DFT results

## Pd7Cu4Zn [P-3m1]
r²SCAN results
Drude plasma energy ħΩ_p: 4.06 eV
rms band velocity at the Fermi level: 4.63 ×10⁵ m/s
ρλ: 15.7 ×10⁻¹⁶ Ω m²
lowest Drude plasma frequency: 3.64 eV
max. plasma freq.: 4.80 eV
resistivity × MFP along the best axis: 13.4 ×10⁻¹⁶ Ω m²

## Bi2OS2 [P4/nmm, #129]
G0W0 with spin-orbit coupling results
theoretical band gap Eg: 0.74 eV
lab value: optical gap = 0.99 eV (from a Tauc plot that assumes a direct transition, at an unstated temperature, by diffuse reflectance, on a powder)

## NiSi contact to ZnS(001)
r²SCAN results
interfacial energy: 1.54 J m⁻²

## RbFe(SeO4)2 [P321, #150]
r2SCAN+U results
magnetization: 0.30 T

## CaAl9Bi2Sb7Te [R3m, #160], temperature: 300
Boltzmann equation in r2SCAN results
mean κ_lat at T = 300 K obtained by solving the phonon Boltzmann equation with r2SCAN force constants: 12.76 W m-1 K-1
minimum over directions of the lattice thermal conductivity κl at 300 K from r2SCAN Boltzmann transport: 4.24 W m-1 K-1
lattice thermal conductivity anisotropy ratio κ_max/κ_min at 300 K (BTE, r2SCAN): 4.02
r2SCAN BTE mode-averaged phonon linewidth normalized by frequency at 300 K: 0.32 %
relative coherence contribution to the lattice thermal conductivity at 300 K (BTE, r2SCAN): 1.10 %

## CaO [Cmcm]
r²SCAN results
theoretical band gap Eg: 3.96 eV
lab value: CaO (Fm-3m): band gap = 6.9 eV (direct, from optical data)

## intermetallic Ru2Sn3 [P-4c2, #116]
r²SCAN results
Drude plasma energy ħΩ_p: 0.52 eV
rms band velocity at the Fermi level: 2.39 ×10⁵ m/s
ρλ: 619 ×10⁻¹⁶ Ω m²
lowest Drude plasma frequency: 0.44 eV
max. plasma freq.: 0.66 eV
resistivity × MFP along the best axis: 550 ×10⁻¹⁶ Ω m²

## Al0.75Mg0.19La0.06O1.405 glass
r2SCAN+rVV10 results
remark: a learned potential made the glass; this method failed its lab check; its conductivities tend to be low
Allen–Feldman κ at 600 K: 1.65 W m-1 K-1